Calculated properties

Task: estimate the r2SCAN with HSE06 band edges result for S_{Zn} in ordered ZnSe0.5S0.5 (P-4m2).
Answer: transition level above valence band (-1/-2) 1.81 eV and transition level below conduction band (-1/-2) 0.95 eV

Q: What does AMSET without the carriers' screening of phonons (r2SCAN's bands fitted to HSE06's, with spin-orbit coupling) give for VCu2CsTe4 (C2) (temperature: 600, bands: hse06, carriers: holes, doping: 19)?
A: The mobility of holes at 600 K by AMSET is 12 cm²/(V s), the mobility of holes at 600 K by AMSET along the second-best axis is 13 cm²/(V s), the share of polar phonons in the pure crystal's scattering of holes at 600 K is 98 %, the rate at which polar phonons scatter holes in the pure crystal at 600 K is 142.4 per ps, the mobility with 10¹⁹ holes per cm³ at 600 K by AMSET is 10 cm²/(V s) and the conductivity with 10¹⁹ holes per cm³ at 600 K by AMSET is 16 S/cm.

Task: estimate the r2SCAN with HSE06 band edges result for V_{O} in WIn6O12 (R-3) (site 18f at 0.02 0.18 0.88) (remark: further charges may be stable).
Answer: zero phonon line (hole capture at charge +1) 3.28 eV, relaxation energy (hole capture at charge +1) 1.05 eV, mean phonon energy (hole capture at charge +1) 66 meV, lower bound on the Huang Rhys factor (hole capture at charge +1) 15.9, classical barrier to nonradiative capture (hole capture at charge +1) 1.17 eV and emission peak if radiative (hole capture at charge +1) 2.22 eV

Q: What does HSE06 + SOC give for free holes in C16H12Ag2N8 (P-1)?
A: The Seebeck coefficient at 900 K (doping 1e+18 per cm³) is 714 μV/K, the Seebeck coefficient at 900 K (doping 1e+19 per cm³) is 516 μV/K, the Seebeck coefficient at 900 K (doping 1e+20 per cm³) is 318 μV/K and the Seebeck coefficient at 900 K (doping 1e+21 per cm³) is 120 μV/K.

Task: estimate the DFT-PBEsol result for Ca2Ta2O7 (Fd-3m) (-2% biaxial strain in the (001) plane) (remark: doubtful: the result may have an error that comes from the set-up or the analysis).
Answer: mean electron effective mass 0.65 m_e

Task: estimate the the study of adsorption in HSE06+D4 (starting from r2SCAN's structures) result for the (001) surface of Lu5MgHf2N8 (C2/m).
Answer: adsorption energy of O by HSE06+D4 -0.22 eV

Task: estimate the DFT-r2SCAN result for MoPt2-type Ni2Cr.
Answer: density 8.881 g/cm³, mean distance to the nearest neighbour 2.439 Å, lattice constant a 2.442 Å, lattice constant b 3.542 Å, lattice constant c 7.324 Å and mean distance from the Cr site to its 12 nearest neighbours 2.462 Å
When Ni2Cr (Immm) is measured, a = 2.508 Å (polycrystal, synchrotron XRD, on the paper's own axes).

Q: What does DFT-r2SCAN give for La2C3N6 (C2/m)?
A: The rms displacement along one axis at 0 K (La) is 0.035 Å, the rms displacement along one axis at 0 K (C) is 0.059 Å and the rms displacement along one axis at 0 K (N) is 0.066 Å.

Task: estimate the DFT-r2SCAN result for MnSr2O2Cl2 (I4/mmm) (remark: without LO-TO splitting).
Answer: highest zone-center phonon frequency 492 cm-1

Task: estimate the rev-vdW-DF2 result for stannic sulfide (R-3m) (on the lattice of SnSe2).
Answer: shear modulus (Hill average) 11.68 GPa, Young's modulus (Hill average) 26.52 GPa, elastic constant C11 74.89 GPa, elastic constant C12 14.86 GPa and elastic constant C13 0.27 GPa

Q: What does DFT-r2SCAN give for MgNiPtGa (I-4m2)?
A: The interband ε2 (0.5 eV) is 28, the interband ε2 (0.75 eV) is 41, the interband ε2 (1 eV) is 21, the interband ε2 (1.25 eV) is 18, the interband ε2 (1.5 eV) is 16 and the interband ε2 (2 eV) is 14.

Q: What does r2SCAN + SOC give for CeBr2Cl6 (C2/c)?
A: The valence spin splitting is 0.00 meV, the valence spin splitting coefficient α is 0.00 eV Å, the conduction spin splitting is 0.00 meV and the conduction spin splitting coefficient α is 0.00 eV Å.

Q: What does DFT-r2SCAN give for Sr2ZnIn2 (Amm2)?
A: The unscreened plasma energy of free electrons is 4.69 eV, the least unscreened plasma energy over polarisations is 4.08 eV, the lowest plasmon is 10.69 eV, the plasmonic quality −ε1/ε2 at 633 nm is 0.56, the sunlight absorbed by an opaque piece is 36 % and the daylight through a 10 nm film is 40 %.

Task: estimate the DFT-PBEsol result for defect chalcopyrite cadmium aluminum selenide (I-4) (remark: doubtful).
Answer: hole mass (harmonic mean over directions) 0.389 m_e

Q: What does DFT-r2SCAN give for ZnZr2B2 (Cmmm)?
A: The unscreened plasma energy of free electrons is 3.70 eV, the least unscreened plasma energy over polarisations is 3.31 eV, the lowest plasmon is 18.58 eV, the sunlight absorbed by an opaque piece is 50 %, the daylight through a 10 nm film is 25 % and the width of hyperbolic range is 0.00 eV.

Task: estimate the DFT-r2SCAN result for TiInMgS4 (Imma).
Answer: volume 21.3 Å³/atom

Q: What does DFT-r2SCAN give for MnAl2 (Pnma)?
A: The theoretical band gap is 0.00 eV.

Q: What does DFT-HSE06 give for C15H11ClN2O3 (P-1)?
A: The theoretical least direct gap is 4.29 eV and the theoretical band gap with spin-orbit coupling is 4.29 eV.

Task: estimate the DFT-r2SCAN result for GaInMg2Ba (I4mm).
Answer: resistivity times mean free path, ρλ (along c) 14.55 10⁻¹⁶ Ω m²

Q: What does r2SCAN + SOC give for free holes in Nb3S5 (P1) (remark: The undoped crystal's own electrons and holes change the coefficient by 10 μV/K or more up to 10²⁰ per cm³ at 300 K, up to 10²⁰ at 600 K and up to 10²⁰ at 900 K, and the second set's often at heavier doping and lower temperature too. Those values hang on the overlap, and on giving electrons and holes the same relaxation time. r2SCAN can close a real gap. HSE06 gives these bands no gap)?
A: The highest power factor over relaxation time (300 K) is 2.8 ×10¹⁰ W/(m K² s), the highest power factor over relaxation time (600 K) is 6.4 ×10¹⁰ W/(m K² s) and the highest power factor over relaxation time (900 K) is 9.3 ×10¹⁰ W/(m K² s).

Task: estimate the DFT-r2SCAN result for Ti4CoN2 (Cmcm).
Answer: resistivity times mean free path along worst axis 34.5 ×10⁻¹⁶ Ω m²

Q: What does r2SCAN+rVV10 give for PuTlNaCl6 (P-31c)?
A: The effective density of valence states at 300 K is 7.7e+19 per cm³, the distance to the next valence band of its spin is 0.00 eV and the distance to the valence top of the other spin is 0.02 eV.

Q: What does r2SCAN + SOC give for VMgTlCl6 (C2/c)?
A: The orbital moments (spins along b, V) is -0.035 μB.

Q: What does DFT-HSE06 give for MoHfN (P3m1)?
A: The density of states within about 0.4 eV of the Fermi level is 0.273 states/eV per atom.

Q: What does DFT-HSE06 give for Si_{Al} in MoAl2O6 (P42/mnm) (remark: further charges may be stable)?
A: The transition level above valence band (+1/0) is 1.63 eV and the transition level below conduction band (+1/0) is 0.58 eV.

Task: estimate the DFT-r2SCAN result for holmium vanadate (I41/amd) (at 600 K).
Answer: lattice thermal conductivity within one 100 nm grain (a) 3.0 W/(m K), lattice thermal conductivity within one 100 nm grain (b) 3.0 W/(m K) and lattice thermal conductivity within one 100 nm grain (c) 4.0 W/(m K)

Q: What does r2SCAN+rVV10 give for ordered RbSr0.5Ca0.5Br3 (P21/c)?
A: The field gradient Vzz (Rb) is -1.52 ×10²¹ V/m², the field gradient's asymmetry (Rb) is 0.07, the quadrupole coupling size (Rb) is 4.90 MHz, the highest NQR line (Rb) is 2.45 MHz, the field gradient Vzz (Sr) is 0.76 ×10²¹ V/m² and the field gradient's asymmetry (Sr) is 0.16.

Q: What does a Pourbaix diagram (r2SCAN, with tabulated energies of ions and oxides) give for Lu15TaW7TcO48 (P1) (pH: 7)?
A: The driving force to decompose in water at pH 7 and 1.23 V is 0.06 eV per atom, the share of its atoms other than O and H that dissolve or leave as gas at pH 7 and 1.23 V is 92 % and the volume of the solids with oxygen that it turns into at pH 7 and 1.23 V, over its own is 0.1.

Q: What does Boltzmann transport at a constant relaxation time (r2SCAN's bands fitted to HSE06's, with spin-orbit coupling) give for AlInCdTe4 (I-4) (temperature: 900, bands: hse06, doping: 19)?
A: The Seebeck coefficient with 10¹⁹ holes per cm³ at 900 K from the bands alone is 436 μV/K, the conductivity mass with 10¹⁹ holes per cm³ at 900 K is 0.64 mₑ, the complexity factor with 10¹⁹ holes per cm³ at 900 K is 1.9, the peak power factor with holes at 900 K for 10 fs is 36.0 μW/(cm K²), the peak power factor with holes at 900 K for 10 fs along the best axis is 36.2 μW/(cm K²) and the ratio of the best axis's peak power factor with holes at 900 K to the worst axis's at that doping is 1.0.

Task: estimate the MACE-MPA-0 (machine-learned potential) result for ordered Hg0.5Cd0.5S0.75Te0.25 (P4mm).
Answer: formation energy -0.24 eV/atom

Q: What does PET-OMAD-S (machine-learned potential) give for GaAl2B2P5 (Cm) (+3% uniaxial strain along [010])?
A: The lowest optical phonon at the zone centre (negative if imaginary) is 102.2 cm⁻¹.

Task: estimate the r2SCAN+rVV10 result for rhombohedral Bi3Se4(0001) grown on orthorhombic GeS(100).
Answer: shortest distance across 3.51 Å and interface dipole 0.05 eV